Experimental results

- MgSn(BO3)2 (R-3, hexagonal axes, 30 atoms per cell, diffraction): cell volume (experimental) 286.5 Å³, or 9.55 Å³ per atom
- AmCl3 (P63/m, 8 atoms per cell, powder, Debye-Scherrer X-ray diffraction): cell volume (experimental) 200.2 Å³, or 25.03 Å³ per atom